{"compound": "Cu3KO6Pd", "space_group": "No. 166", "method": "r2SCAN", "V/N [A^3/atom]": 17.3}
{"compound": "TmScPt2", "space_group": "Fm-3m", "method": "PBE", "V/N [A^3/atom]": 19.3}
{"compound": "SrPd2Ge2", "space_group": "I4/mmm", "method": "PET-OMAD-S (machine-learned potential)", "V/N [A^3/atom]": 19.4}
{"compound": "CuNi4O5", "space_group": "No. 12", "method": "r2SCAN", "V/N [A^3/atom]": 9.1}
{"compound": "Ba2Ta2Nb3O9", "space_group": "P4/mmm", "method": "r2SCAN", "V/N [A^3/atom]": 13.3}
{"compound": "fluorite-type H2La", "space_group": "No. 225", "system": "at 2.5 GPa", "method": "LDA", "V/N [A^3/atom]": 13.8, "lab value": "H2La (Fm-3m) at ambient pressure: volume 15.00 Å³/atom (diffraction)"}
{"compound": "AlCuHf2", "space_group": "No. 123", "method": "PBE", "V/N [A^3/atom]": 17.8}
{"compound": "rock-salt FLi", "method": "PET-OMAD-S (machine-learned potential)", "V/N [A^3/atom]": 8.0, "lab value": "volume 8.17 Å³/atom (diffraction)"}
{"compound": "GaIn3SSe3", "space_group": "No. 156", "system": "-0.5% biaxial strain in the (0001) plane", "method": "PET-OMAD-S+D3(BJ) (machine-learned potential)", "V/N [A^3/atom]": 25.4}
{"compound": "Co2Ni5Pt", "space_group": "No. 65", "method": "PBEsol", "V/N [A^3/atom]": 11.1}
{"compound": "HfSbI", "space_group": "Pmmn", "method": "r²SCAN+D4", "V/N [A^3/atom]": 32.8}
{"compound": "Al2Ca2O5", "space_group": "No. 46", "method": "PBE", "V/N [A^3/atom]": 11.6}
{"compound": "NiBeB", "space_group": "F-43m", "method": "PBE", "V/N [A^3/atom]": 8.8}
{"compound": "CSi2Sn", "space_group": "No. 42", "method": "PET-OMat-S (machine-learned potential)", "V/N [A^3/atom]": 19.0}
{"compound": "CuLaO2", "space_group": "No. 205", "method": "PBE", "V/N [A^3/atom]": 15.2, "lab value": "CuLaO2 (R-3m): volume 18.10 Å³/atom (diffraction)"}
{"compound": "HTi", "space_group": "No. 164", "method": "r2SCAN", "V/N [A^3/atom]": 9.7}
{"compound": "TiP-type AsZr", "system": "+1% biaxial strain in the (0001) plane", "method": "WC", "V/N [A^3/atom]": 20.1, "lab value": "unstrained AsZr (P63/mmc): volume 20.16 Å³/atom (diffraction)"}
{"compound": "Ga2LiPd", "space_group": "No. 225", "system": "+1.6% biaxial strain in the (001) plane", "method": "r2SCAN", "V/N [A^3/atom]": 14.4, "lab value": "unstrained Ga2LiPd (Fm-3m): volume 13.87 Å³/atom (diffraction)"}
{"compound": "LuNpSe4", "space_group": "No. 11", "method": "r²SCAN+rVV10", "V/N [A^3/atom]": 23.9}
{"compound": "AgCoKTe2", "space_group": "No. 66", "method": "r²SCAN+rVV10", "V/N [A^3/atom]": 28.0}
{"compound": "hexagonal B2Ti", "system": "at 2.5 GPa", "method": "PET-OMAD-S (machine-learned potential)", "V/N [A^3/atom]": 8.3, "lab value": "B2Ti (P6/mmm) at ambient pressure: volume 8.59 Å³/atom (diffraction)"}
{"compound": "La2O2Se", "space_group": "P-3m1", "method": "PET-MAD-S 1.6 (machine-learned potential)", "V/N [A^3/atom]": 20.6, "lab value": "volume 20.44 Å³/atom (diffraction)"}
{"compound": "Bi2IInSe4", "space_group": "No. 160", "method": "r²SCAN+rVV10", "V/N [A^3/atom]": 29.8}
{"compound": "LaAuSn", "space_group": "P-6m2", "method": "r2SCAN", "V/N [A^3/atom]": 26.4}
{"compound": "cristobalite-type AsBO4", "method": "PET-OMAD-S (machine-learned potential)", "V/N [A^3/atom]": 11.6, "lab value": "volume 11.26 Å³/atom (diffraction)"}
{"compound": "bcc Mo", "method": "r2SCAN", "V/N [A^3/atom]": 15.6, "lab value": "volume 15.58 Å³/atom (diffraction)"}
{"compound": "KI3Cl2", "space_group": "Cmcm", "method": "r²SCAN+rVV10", "V/N [A^3/atom]": 38.4}
{"compound": "AsCsO6Te", "space_group": "No. 149", "method": "r2SCAN", "V/N [A^3/atom]": 16.8}
{"compound": "CsI", "space_group": "No. 225", "method": "PBEsol", "V/N [A^3/atom]": 55.9, "lab value": "CsI (Pm-3m): volume 47.62 Å³/atom (diffraction)"}
{"compound": "HgAu2S2", "space_group": "Ibam", "method": "r²SCAN+rVV10", "V/N [A^3/atom]": 23.9}
{"compound": "AuGeSc", "space_group": "No. 186", "method": "r2SCAN", "V/N [A^3/atom]": 18.7, "lab value": "volume 18.34 Å³/atom (diffraction)"}
{"compound": "delafossite CuN2Ta", "method": "PBE", "V/N [A^3/atom]": 12.6, "lab value": "volume 12.38 Å³/atom (293 K, diffraction)"}